| crystal | symmetry | case | theory | remark | result |
|---|---|---|---|---|---|
| Na2Li2Sr2CaSi2N6 | Cm | - | an estimate of Ce³⁺'s light (PBEsol ΔSCF and a learned potential's force constants, scaled to measurement) | - | estimated energy of Ce³⁺'s 5d-4f emission 1.66 eV |
| Ge3Si | No. 11 | (001)-plane biaxial strain: -1% | DFT-LDA | without LO-TO splitting | highest zone-center phonon 486 cm⁻¹ |
| Ta2RuCu | No. 123 | - | DFT-LDA | - | density of states within about 0.4 eV of the Fermi level 0.898 states/eV per atom |
| IrNiTe4 | No. 10 | - | r2SCAN+rVV10 | - | colour CIELAB (L*) 79; colour CIELAB (a*) 1; colour CIELAB (b*) 7; colour CIELAB (C*) 7 |
| MgCaSrAsP | No. 36 | - | r2SCAN + spin-orbit coupling | - | undoped conductivity over relaxation time (900 K) 0.00068 ×10¹⁸ per Ω m s |
| Lu2BC2 | No. 139 | - | the Boltzmann equation for a metal (r2SCAN, scaled by Ziman's formula, with PBEsol's spin-orbit correction) | - | phonon-limited resistivity at 77 K by Ziman's formula in r2SCAN, with any correction for spin-orbit coupling 2.53 μΩ cm |
| CrGa2InS6 | No. 15 | - | r2SCAN meta-GGA | - | elastic constant (C46) 10.4 GPa |
| Cu4Ag3Rh | No. 139 | - | r2SCAN meta-GGA | without LO-TO splitting | highest zone-center phonon 217 cm⁻¹ |
| Pt12Co5Fe | No. 65 | - | r2SCAN meta-GGA | - | site moments (Fe) 3.43 μB |
| Sr2RhPt3Zn4 | P-4m2 | - | r2SCAN meta-GGA | - | plasma frequency 3.72 eV; rms Fermi velocity 5.71 ×10⁵ m/s; resistivity times mean free path 21.7 ×10⁻¹⁶ Ω m²; lowest plasma frequency 2.63 eV; highest plasma frequency 4.16 eV; resistivity times mean free path along best axis 17.8 ×10⁻¹⁶ Ω m² |
| Sr2PdZn3Ge4 | P-4m2 | - | r2SCAN meta-GGA | - | mean Bader basin volume (Sr) 18.7 Å³; mean Bader basin volume (Pd) 21.7 Å³; mean Bader basin volume (Zn) 16.7 Å³; mean Bader basin volume (Ge) 22.9 Å³ |
| (0001) IrBaSbO6 surface | No. 149 | terminated by half a layer of Ba over 3 O, from the bulk band edges | r2SCAN meta-GGA | - | surface electron affinity 2.45 eV |